Simulation summary

Y4ScGe3 [P-31m] / PBE, from the Fermi surface / mean plasma frequency: 1.61 eV
Al2PSb [P-4m2], at 4 GPa / GGA-PBEsol / lowest optical phonon at the zone centre (negative if imaginary): 75.84 cm⁻¹ / mean lattice thermal conductivity at 300 K: 27.37 W/(m K) / lattice thermal conductivity across the c axis at 300 K: 30.37 W/(m K) / lattice thermal conductivity along the c axis at 300 K: 21.35 W/(m K) / mean lattice thermal conductivity at 300 K with a single isotope of each element: 27.79 W/(m K)
Y2PoS [R-3m] / GGA-PBEsol / volume: 25.1 Å³/atom
γ-MnO2 [C2/m] / GGA-PBE / formation energy: -1.68 eV/atom [observed: MnO2 (pyrolusite, P42/mnm): formation enthalpy = -520.03 kJ/mol (298 K)]
wurtzite ZnS [P63mc], (0001) plane strained biaxially by +1.5%, remaining dimensions unchanged / LDA / energy relative to the unstrained cell: 5.199 meV/atom / mean in-plane stress, positive in tension: 2.864 GPa
NiRhAl4 [R-3m] / GGA-PBE / magnetic moment: 0.00 μB/atom
Ca2ZnSi2O7 [P-421m] / r²SCAN / density: 3.42 g/cm³ / energy above competing phases: 8 meV/atom / cohesive energy: 5.90 eV/atom [observed: density = 3.396 g/cm³ (hardystonite, single crystal, natural mineral with minor Mg, Mn, Fe)]
cristobalite-like BPO4, pressurized to 4 GPa / GGA-PBEsol / bulk modulus: 72 GPa [observed: BPO4 (I-4): bulk modulus = 56 GPa (powder, high-pressure X-ray diffraction)]
Al3PSb2 [I-4m2], under +2.25% shear between [001] and [100] / GGA-PBEsol / electron effective mass: 0.18 m_e
diamond cubic Sn / PET-OMAD-S (machine-learned potential) / volume: 34.8 Å³/atom [observed: volume = 34.19 Å³/atom (diffraction)]
NaCrTe2 [R-3m] / r²SCAN / volume: 26.4 Å³/atom
FeO [P42/mmc], on the lattice of CuO / r²SCAN (remark: doubtful) / magnetic moment: 2.00 μB/atom